Simulation summary

1. PoTeSe (space group #164): rev-vdW-DF2 volume per atom 32 A^3/atom
2. ZnPbTe2 (space group P-4m2): TM volume per atom 36 A^3/atom
3. Ba3Pt2Zn (space group Pnma): r2SCAN meta-GGA volume per atom 31 A^3/atom
4. Pd5PbGe (space group P4/mmm): DFT-LDA volume per atom 16 A^3/atom
5. Ni₂Cu₅Al (space group #123): r2SCAN meta-GGA volume per atom 11 A^3/atom
6. Zr₄N₂O₅ (space group #108), (110) biaxial strain, ε = -2%: r2SCAN meta-GGA volume per atom 12 A^3/atom
7. K2CoPd2O6 (space group C2/m): r2SCAN+U volume per atom 14 A^3/atom
8. orthorhombic antimony selenide (space group #62), (100) biaxial strain, ε = -2%: PET-OMat-S+D3(BJ) (machine-learned potential) volume per atom 26 A^3/atom; vs expt.: unstrained Sb2Se3 (Pnma): volume = 26.92 Å³/atom (diffraction)
9. LiHf₃B₈ (space group #191): r2SCAN meta-GGA volume per atom 10 A^3/atom
10. Na₂TlGaPo₄ (space group #82): HSE06+D3 volume per atom 36 A^3/atom
11. ordered CaMg₀.₅Zn₁.₅Pt₂ (space group #115): r2SCAN meta-GGA volume per atom 19 A^3/atom
12. CoAl₂TeO₈ (space group #65): HSE06 hybrid DFT volume per atom 9 A^3/atom